| Formula | Space group | System | Theory | Result | observed |
|---|---|---|---|---|---|
| Cu3Au2Al | Cmmm, no. 65 | - | r2SCAN | PDOS(E_F) of copper 3d orbitals per eV per atom of Cu 0.10; PDOS(E_F) of gold 5d orbitals per eV per atom of Au 0.090; PDOS(E_F) of aluminum 3p orbitals per eV per atom of Al 0.40 | - |
| MgCu3H | Pm-3m, no. 221 | - | r2SCAN | v_F (rms) 10.82 10⁵ m/s; plasma frequency along the a axis 7.88 eV; plasma frequency along the b axis 7.88 eV; ω_p,c 7.88 eV | - |
| Na3Al(HPO4)(PO4)(OH) | C2/m, no. 12 | electron carriers | HSE06 + spin-orbit coupling | thermopower S with 1e+18 carriers/cm³ at 900 K -553 μV K⁻¹; thermopower S with 1e+19 carriers/cm³ at 900 K -356 μV K⁻¹; thermopower S with 1e+20 carriers/cm³ at 900 K -171 μV K⁻¹ | - |
| ZnZr6S4 | Cmcm, no. 63 | - | r2SCAN, from the optical spectrum | plasma frequency ω_p of the free electrons 2.27 eV | - |
| elpasolite Rb2NaYF6 (100) surface | - | terminated by a half layer of Rb2F2, with NaYF4 beneath, from the bulk band edges | HSE06 | CBM depth below vacuum -0.35 eV | - |
| C20H14F4I2N4O2 | P-1, no. 2 | - | r2SCAN+rVV10 | elastic modulus c11 27.8 GPa; elastic modulus c12 8.1 GPa; elastic modulus c13 17.2 GPa; elastic modulus c22 12.3 GPa; elastic modulus c23 10.1 GPa; elastic modulus c33 38.1 GPa | - |
| Ge2N2O | Cmc21, no. 36 | - | PBEsol | cell volume per atom 13.9 Å^3/atom | volume 13.68 Å³/atom (diffraction) |
| La2Pd2Pt4P | I4/mmm, no. 139 | - | r2SCAN | calculated fundamental gap including spin–orbit effects 0.00 eV | - |
| Hf3Ti3GeSi2 | P-62m, no. 189 | - | LDA | D(E) averaged from about 0.2 eV below to about 0.2 eV above E_F 0.559 states/eV per atom | - |
| Mg5Rh4Hg2 | I4/mmm | - | r2SCAN | mass density 8.63 g/cm^3; formation energy with respect to competing phases 29 meV/atom; E_coh 3.24 eV atom⁻¹; DOS at the Fermi level 0.34 per eV per atom | - |
| Ba2Mg6ZnIn | R-3m, no. 166 | - | r2SCAN | Ba 5p electron count per atom (filled states) 6.0; barium 5p band centre (filled states only, Fermi level at zero) -14.48 eV; Zn 3d electron count per atom (filled states) 10; zinc 3d band centre (filled states only, Fermi level at zero) -7.61 eV; In 5s electron count per atom (filled states) 1.7; indium 5s band centre (filled states only, Fermi level at zero) -5.62 eV | - |
| Hf4GaC2 | Cmcm, no. 63 | - | r2SCAN | unscreened free-carrier plasma energy ħω_p 3.68 eV; lowest bare plasma energy over all polarisations 2.69 eV; ħω of the lowest plasmon 19.22 eV; absorptance averaged over the solar spectrum in the opaque limit 52 %; visible light transmittance of a 10 nm film 33 %; width of the hyperbolic frequency range 0.00 eV | - |
| VFeZn2 | I4/mmm, no. 139 | - | r2SCAN | ω_p 3.61 eV; Fermi-surface rms average of v_F 3.66 ×10⁵ m/s; ρ·λ 15.8 ×10⁻¹⁶ Ω m²; smallest intraband plasma frequency 3.05 eV; ω_p,max 3.86 eV; electrical resistivity times electron mean free path (ρ·λ) for transport along the best axis 14.1 ×10⁻¹⁶ Ω m² | - |
| Sc5AgZn4 | P4/mmm, no. 123 | - | r2SCAN | interband ε_2 averaged over 800–2500 nm 18 | - |
| Fm-3m Pt(100) on I4/mmm SnF4(001) | - | - | r2SCAN+rVV10 | shortest film–substrate distance 2.76 Å; interfacial dipole -1.29 eV | - |
| Na2YBiTe3Se | Pm, no. 6 | - | r2SCAN+D3(BJ)-ATM | heat of formation -1.20 eV atom⁻¹ | - |